Q: What does HSE06 give for CsNO3 (P31)?
A: The calculated direct gap E_g^dir is 5.49 eV and the calculated band gap including spin-orbit coupling is 5.49 eV.

Q: What does r2SCAN+rVV10 shifted to the HSE06 gap give for intermetallic Ba2CaBi2 (Ibam, No. 72)?
A: The calculated onset–gap separation (E_onset − E_gap) is 0.10 eV, the photon energy hν at the 10 per micron onset of direct absorption is 2.05 eV, the α at 589 nm (direct transitions only) is 11 per μm and the maximum theoretical PV efficiency for a 0.5-micrometer-thick absorber (direct absorption only) is 28.9 %.

Q: What does r2SCAN give for La3PdO (Pnma)?
A: The electronic DOS at the Fermi energy is 0.74 per eV per atom.

Task: estimate the r2SCAN result for intermetallic MnAgAu4Al2 (R-3m, No. 166).
Answer: electronic DOS at the Fermi energy 0.30 per eV per atom

Task: estimate the r2SCAN shifted to the HSE06 gap result for barium neptunium oxide (Ba6NpO8) (Fm-3m, No. 225).
Answer: RI (long-wavelength limit) 1.88, high-frequency relative permittivity 3.53, optical constant n at 589 nm 1.94, photon energy hν at the 1 per micron onset of direct absorption 2.63 eV, calculated onset–gap separation (E_onset − E_gap) 0.09 eV and photon energy hν at the 10 per micron onset of direct absorption 5.24 eV

Q: What does r2SCAN give for intermetallic Ca4NiPt (C2/c, No. 15)?
A: The n(Ni 3d) per atom summed over filled states is 9.2, the occupied Ni 3d band center relative to the Fermi level is -1.47 eV, the n(Pt 5d) per atom summed over filled states is 9.5 and the occupied Pt 5d band center relative to the Fermi level is -3.09 eV.

Q: What does HSE06+D3(BJ) give for an I-for-Se substitution (ISe) (6-fold site) in Sb2Se2Te (R3m, No. 160) (substitution level 1/14) (remark: doubtful: it includes the strain energy of another functional's geometry)?
A: The energy of substitution is 0.7 eV.

Task: estimate the r2SCAN with spin–orbit coupling result for YCuW2O8 (P-1) (remark: The undoped crystal's own electrons and holes change the coefficient by 10 μV/K or more up to 10¹⁸ per cm³ at 900 K, and the second set's often at heavier doping and lower temperature too. Those values hang on the gap, and on giving electrons and holes the same relaxation time. r2SCAN usually makes a gap too narrow. HSE06 gives these bands a gap of 2.35 eV).
Answer: intrinsic S at 600 K -577 uV/K and intrinsic S at 900 K -439 uV/K

Task: estimate the PBEsol+DMFT at 600 K result for scandium titanium nitride (ScTi3N4) (R-3m, No. 166) (double counting: following, bands: pbesol, kelvin: 600).
Answer: spectral weight on magnetic ions normalised to the total at the poorer edge of the DMFT energy gap, assigned 0 if there is no gap or a broad band sets it 0.00 %

Task: estimate the r2SCAN+rVV10 with dielectric-dependent hybrid r2SCAN band edges result for a film of cubic CdTe(100) on cubic InSb(100), coincidence cell 2.
Answer: valence band discontinuity ΔE_v (positive if higher in the film) -0.62 eV
Experimentally, the interface of InSb with CdTe has a valence band offset of 0.87 eV (in size).

Task: estimate the r2SCAN+rVV10 result for hexagonal Cd(10-11) deposited on hexagonal Ru7B3(10-10).
Answer: work per unit area to separate the interface into two free surfaces 2.92 J/m², shortest film–substrate distance 2.47 Å and junction contact potential -0.645 eV

Q: What does r2SCAN shifted to the HSE06 gap give for barium copper oxide (BaCuO2) (Cmcm, No. 63)?
A: The photon energy hν at the 1 per micron onset of direct absorption is 3.39 eV, the calculated onset–gap separation (E_onset − E_gap) is 0.30 eV, the photon energy hν at the 10 per micron onset of direct absorption is 3.43 eV, the α at 589 nm (direct transitions only) is 0.00 per μm and the maximum theoretical PV efficiency for a 0.5-micrometer-thick absorber (direct absorption only) is 1.7 %.

Task: estimate the r2SCAN+rVV10 shifted to the HSE06 gap result for C14H9NOS (P21, No. 4).
Answer: refractive index n along [010] at λ = 589 nm 1.70, index of refraction at 589 nm along a principal axis tilted 47° from a 1.89 and n at 589 nm along the indicatrix axis 30° from the crystallographic c axis 2.23

Q: What does r2SCAN give for intermetallic Zr2Au (C2/m, No. 12)?
A: The unscreened free-carrier plasma energy ħω_p is 3.19 eV, the smallest eigenvalue of the unscreened plasma frequency tensor is 2.95 eV, the lowest plasmon energy is 14.35 eV, the total solar absorptance of an opaque surface is 40 %, the light transmittance τ_v of a 10 nm layer is 18 % and the width of the hyperbolic frequency range is 0.00 eV.

Task: estimate the r2SCAN result for ZnSnAsP (Cc) (at 300 K).
Answer: κ_ph ∥ a 22 W/m·K, phonon thermal conductivity along b 20 W/m·K and κ_L along c 23 W/m·K
In the lab, ZnSnAsP (alloy, I-42d) shows a thermal conductivity of 2.3 W/(m K) (300 K, flash thermal diffusivity).

Q: What does PBEsol give for intermetallic MoPt (P4/mmm, No. 123)?
A: The C13 is 208.6 GPa, the C33 is 496.8 GPa, the C44 is 205.2 GPa, the Poisson's ratio (Voigt–Reuss–Hill average) is 0.278, the longitudinal wave velocity of the polycrystalline aggregate is 5.639 km s⁻¹ and the S-wave velocity of the polycrystalline material is 3.128 km s⁻¹.

Task: estimate the r2SCAN with spin–orbit coupling result for potassium lead lanthanum bromide (KPb2LaBr8) (P2/m, No. 10).
Answer: valence-band spin splitting 0.00 meV, k-linear spin-splitting coefficient of the valence band 0.00 eV Å, SOC-induced conduction-band spin splitting 0.00 meV and spin-splitting strength α in the conduction band 0.00 eV Å

Task: estimate the r2SCAN result for cesium palladium fluoride (Cs2PdF6) (Fm-3m, No. 225).
Answer: 1D u_rms(Cs) at 0 K 0.049 Å, 1D u_rms(Pd) at 0 K 0.042 Å and 1D u_rms(F) at 0 K 0.073 Å

Q: What does SCAN0 give for K2S2O5 (P21/m) (-2.25% biaxial strain in the (001) plane)?
A: The calculated E_g is 5.9 eV.

Task: estimate the SevenNet-l3i5 (machine-learned potential) result for sodium indium bismuth chloride (Na2InBiCl6) (R3, No. 146).
Answer: mean atomic volume 31 Å3/atom

Q: What does LAK give for La4Se3S3 (Pmc21)?
A: The calculated lowest direct band-gap energy E_dir is 1.419 eV.

Task: estimate the r2SCAN+rVV10 result for Y4TeSe5 (C2/m, No. 12) (600 K).
Answer: median group velocity of heat-carrying phonons along the direction of highest thermal conductivity 1.6 km s⁻¹ and median τ_ph (heat carriers, highest-κ direction) 4.8 ps

Task: estimate the r2SCAN+rVV10 with HSE06 band edges result for a film of anti-Ruddlesden-Popper Ca4P2O(001) on cubic CdSe(110).
Answer: valence band discontinuity ΔE_v (positive if higher in the film) 0.67 eV and conduction band discontinuity ΔE_c (positive if higher in the film) 1.31 eV

Q: What does r2SCAN give for intermetallic Ca2MgCu3Sn4 (P-4m2, No. 115)?
A: The Ca 3d projected DOS at the Fermi level (states/eV per Ca atom) is 0.27, the Cu 3d projected DOS at the Fermi level (states/eV per Cu atom) is 0.13, the Sn 5s projected DOS at the Fermi level (states/eV per Sn atom) is 0.042 and the Sn 5p projected DOS at the Fermi level (states/eV per Sn atom) is 0.59.